First-principles data

- rhombohedral CdCSe3 (#167): DFT-PBE mean atomic volume 24.6 Å3/atom
- orthorhombic Cr2IrB2 (#65): DFT-r2SCAN mean atomic volume 10.0 Å3/atom
- tetragonal TaWSi4 (#123): MACE-MPA-0 (machine-learned potential) mean atomic volume 13.9 Å3/atom
- trigonal CsLiMoO4 (caesium lithium molybdate) (#158): r2SCAN+U mean atomic volume 19.8 Å3/atom
- trigonal Ba3ZnCd2 (#164): PET-OMAD-S (machine-learned potential) mean atomic volume 34.6 Å3/atom
- monoclinic Sb2TeSe2 (#8): rev-vdW-DF2 mean atomic volume 30.1 Å3/atom [experimental value: Sb2TeSe2 (R3m): volume = 28.79 Å³/atom (diffraction)]
- tetragonal LuRh2As2 (#139): DFT-r2SCAN mean atomic volume 17.1 Å3/atom
- orthorhombic Mn3Co (#71): DFT-r2SCAN mean atomic volume 12.9 Å3/atom
- tetragonal Pr6Fe13Sb (#140): DFT-r2SCAN mean atomic volume 19.7 Å3/atom
- Cu3Au-type PtCu3: DFT-PBE mean atomic volume 13.0 Å3/atom
- monoclinic LiAgF4 (#12): DFT-HSE06 mean atomic volume 12.7 Å3/atom
- triclinic Sr2CoSbO6 (#2): r2SCAN+U mean atomic volume 12.4 Å3/atom